{"formula": "Pd5Sn3", "sg": "Cmmm", "xc": "r²SCAN", "unscreened plasma energy of free electrons [eV]": 5.59, "least unscreened plasma energy over polarisations [eV]": 4.86, "lowest plasmon [eV]": 12.88, "plasmonic quality −ε1/ε2 at 633 nm": 0.31, "sunlight absorbed by an opaque piece [%]": 38, "daylight through a 10 nm film [%]": 31}
{"formula": "SrZn6Si2", "sg": "P4/mmm", "xc": "r²SCAN", "unscreened plasma energy of free electrons [eV]": 5.58, "least unscreened plasma energy over polarisations [eV]": 5.30, "lowest plasmon [eV]": 13.17, "plasmonic quality −ε1/ε2 at 633 nm": 0.23, "sunlight absorbed by an opaque piece [%]": 35, "daylight through a 10 nm film [%]": 16}
{"formula": "FeRh2Si", "sg": "P4/mmm", "xc": "r²SCAN", "unscreened plasma energy of free electrons [eV]": 5.72, "least unscreened plasma energy over polarisations [eV]": 5.36, "lowest plasmon [eV]": 21.71, "sunlight absorbed by an opaque piece [%]": 44, "daylight through a 10 nm film [%]": 26, "width of hyperbolic range [eV]": 0.00}
{"formula": "yttrium nickel borocarbide", "sg": "I4/mmm", "xc": "r²SCAN", "unscreened plasma energy of free electrons [eV]": 4.70, "least unscreened plasma energy over polarisations [eV]": 4.34, "lowest plasmon [eV]": 15.92, "sunlight absorbed by an opaque piece [%]": 45, "daylight through a 10 nm film [%]": 25, "width of hyperbolic range [eV]": 0.00, "measured": "plasma energy 4.25 eV (reflectance and EELS)"}
{"formula": "A15 V3Ge", "sg": "Pm-3n", "xc": "r²SCAN", "unscreened plasma energy of free electrons [eV]": 3.52, "lowest plasmon [eV]": 21.21, "sunlight absorbed by an opaque piece [%]": 38, "daylight through a 10 nm film [%]": 15, "mean interband ε2 from 800 to 2500 nm": 44}
{"formula": "AuSr2Si3", "sg": "Fmmm", "xc": "r²SCAN", "unscreened plasma energy of free electrons [eV]": 1.75, "least unscreened plasma energy over polarisations [eV]": 1.37, "lowest plasmon [eV]": 13.03, "sunlight absorbed by an opaque piece [%]": 59, "daylight through a 10 nm film [%]": 26, "width of hyperbolic range [eV]": 0.00}
{"formula": "TiVMn2", "sg": "Fm-3m", "xc": "r²SCAN", "unscreened plasma energy of free electrons [eV]": 4.92, "lowest plasmon [eV]": 10.04, "sunlight absorbed by an opaque piece [%]": 41, "daylight through a 10 nm film [%]": 22, "mean interband ε2 from 800 to 2500 nm": 38}
{"formula": "InCd3Ca4", "sg": "I4/mmm", "xc": "r²SCAN", "unscreened plasma energy of free electrons [eV]": 5.34, "least unscreened plasma energy over polarisations [eV]": 5.20, "lowest plasmon [eV]": 10.17, "plasmonic quality −ε1/ε2 at 633 nm": 0.23, "sunlight absorbed by an opaque piece [%]": 32, "daylight through a 10 nm film [%]": 35}
{"formula": "PtHfY", "sg": "P4/nmm", "xc": "r²SCAN", "unscreened plasma energy of free electrons [eV]": 3.34, "least unscreened plasma energy over polarisations [eV]": 2.99, "lowest plasmon [eV]": 12.65, "plasmonic quality −ε1/ε2 at 633 nm": 0.05, "sunlight absorbed by an opaque piece [%]": 52, "daylight through a 10 nm film [%]": 32}
{"formula": "In17Ca2", "sg": "R-3m", "xc": "r²SCAN", "unscreened plasma energy of free electrons [eV]": 4.62, "least unscreened plasma energy over polarisations [eV]": 4.51, "lowest plasmon [eV]": 11.15, "plasmonic quality −ε1/ε2 at 633 nm": 1.4, "sunlight absorbed by an opaque piece [%]": 18, "daylight through a 10 nm film [%]": 17}
{"formula": "Ti2Co3Ni", "sg": "R-3m", "xc": "r²SCAN", "unscreened plasma energy of free electrons [eV]": 3.59, "lowest plasmon [eV]": 9.86, "plasmonic quality −ε1/ε2 at 633 nm": 0.25, "sunlight absorbed by an opaque piece [%]": 36, "daylight through a 10 nm film [%]": 19, "width of hyperbolic range [eV]": 0.00}
{"formula": "Al3Pd2NiSc3", "sg": "P-62m", "xc": "r²SCAN", "unscreened plasma energy of free electrons [eV]": 4.49, "least unscreened plasma energy over polarisations [eV]": 3.73, "lowest plasmon [eV]": 13.52, "plasmonic quality −ε1/ε2 at 633 nm": 0.06, "sunlight absorbed by an opaque piece [%]": 41, "daylight through a 10 nm film [%]": 24}
{"formula": "Cu2TaTiSi4", "sg": "P4mm", "xc": "r²SCAN", "unscreened plasma energy of free electrons [eV]": 3.08, "least unscreened plasma energy over polarisations [eV]": 1.66, "lowest plasmon [eV]": 19.41, "sunlight absorbed by an opaque piece [%]": 46, "daylight through a 10 nm film [%]": 20, "width of hyperbolic range [eV]": 0.00}
{"formula": "La8Sb3AsTe4", "sg": "R-3m", "xc": "r2SCAN+rVV10", "unscreened plasma energy of free electrons [eV]": 3.42, "least unscreened plasma energy over polarisations [eV]": 3.30, "lowest plasmon [eV]": 1.27, "width of clear window above plasmon [eV]": 0.25, "sunlight absorbed by an opaque piece [%]": 62, "daylight through a 10 nm film [%]": 52}
{"formula": "Pt2Mg8Si", "sg": "Immm", "xc": "r²SCAN", "unscreened plasma energy of free electrons [eV]": 5.01, "least unscreened plasma energy over polarisations [eV]": 4.58, "lowest plasmon [eV]": 13.27, "plasmonic quality −ε1/ε2 at 633 nm": 0.27, "sunlight absorbed by an opaque piece [%]": 35, "daylight through a 10 nm film [%]": 23}
{"formula": "Rh4Sc5La", "sg": "P4/mmm", "xc": "r²SCAN", "unscreened plasma energy of free electrons [eV]": 3.91, "least unscreened plasma energy over polarisations [eV]": 1.67, "lowest plasmon [eV]": 11.60, "plasmonic quality −ε1/ε2 at 633 nm": 0.32, "sunlight absorbed by an opaque piece [%]": 39, "daylight through a 10 nm film [%]": 34}